Computed values

When PbBi2S4 in Pnma is calculated with HSE06+D3, the elastic constant C33 is 98.5 GPa, the elastic constant C44 is 45.6 GPa and the elastic constant C66 is 31.9 GPa. When filled skutterudite PrFe₄P₁₂ is calculated with r2SCAN meta-GGA, the elastic constant C33 is 347 GPa, the elastic constant C44 is 125 GPa and the elastic constant C66 is 125 GPa. When hexagonal BaAu₂Sn in P6₃/mmc, hexagonal is calculated with DFT (PBEsol), the elastic constant C33 is 62.56 GPa, the elastic constant C44 is 18.45 GPa and the Hill-averaged Poisson ratio is 0.331. When tetragonal La₃AuZn₂ in P4/mmm, tetragonal is calculated with DFT (PBEsol), the elastic constant C33 is 74.68 GPa, the elastic constant C44 is 29.73 GPa, the Hill-averaged Poisson ratio is 0.329, the v_L (polycrystal) is 3.313 km/s, the polycrystalline shear wave velocity is 1.671 km/s and the elastic Debye temperature θ_D is 190.0 K. When tetragonal Sr₂Ir₂GaGe in P4mm, tetragonal is calculated with DFT (PBEsol), the elastic constant C33 is 47.64 GPa, the elastic constant C44 is 29.58 GPa, the Drude ħω_p (rms average over x, y and z) is 3.202 eV, the bare in-plane plasma frequency ω_p,ab is 3.110 eV, the intraband plasma frequency ω_p (E ∥ c) is 3.378 eV and the product of resistivity and electron mean free path, averaged over directions is 20.88 10⁻¹⁶ Ω m². We ran vdW-DF-cx on MgAgAs-type ErPdSb and found that its elastic constant C33 is 162 GPa, its elastic constant C44 is 52.9 GPa and its elastic constant C66 is 52.9 GPa. We ran vdW-DF3-opt2 on CsCl-type LaAg in Pm-3m and found that its elastic constant C33 is 67.7 GPa, its elastic constant C44 is 23.4 GPa and its elastic constant C66 is 23.4 GPa. Experiment gives it a C44 of 20.9 GPa (270 K, elastic constant measurement). When tetragonal ScZrTi₂P₂ in I4mm, tetragonal is calculated with DFT (PBEsol), the elastic constant C33 is 298.8 GPa, the elastic constant C44 is 96.34 GPa, the Hill-averaged Poisson ratio is 0.247, the v_L (polycrystal) is 7.131 km/s, the polycrystalline shear wave velocity is 4.135 km/s and the elastic Debye temperature θ_D is 542.2 K. We ran DFT (PBEsol) on tetragonal Lu₂Pd₂PBiO₂ in P4mm, tetragonal and found that its elastic constant C33 is 84.86 GPa, its elastic constant C44 is 14.19 GPa, its Hill-averaged Poisson ratio is 0.369, its v_L (polycrystal) is 3.340 km/s, its polycrystalline shear wave velocity is 1.522 km/s and its elastic Debye temperature θ_D is 196.7 K. When rock-salt yttrium monosulphide in Fm-3m, cubic is calculated with r2SCANh, the elastic constant C33 is 244 GPa, the elastic constant C44 is 25.2 GPa and the elastic constant C66 is 25.2 GPa. When it is measured, the C44 is 30 GPa. When YAB (yttrium aluminium borate) is calculated with RPBE, the elastic constant C33 is 238 GPa, the elastic constant C44 is 62.8 GPa and the elastic constant C66 is 93.0 GPa. Measurements on it find a C33 of 270.9 GPa (295 K, ultrasonic pulse-echo) and a C44 of 74.9 GPa (295 K, ultrasonic pulse-echo). We ran rev-vdW-DF2 on clausthalite (lead monoselenide) and found that its elastic constant C33 is 131 GPa, its elastic constant C44 is 16.7 GPa and its elastic constant C66 is 16.7 GPa. Experimentally, it has a C44 of 15.9 GPa (rock salt, 298 K).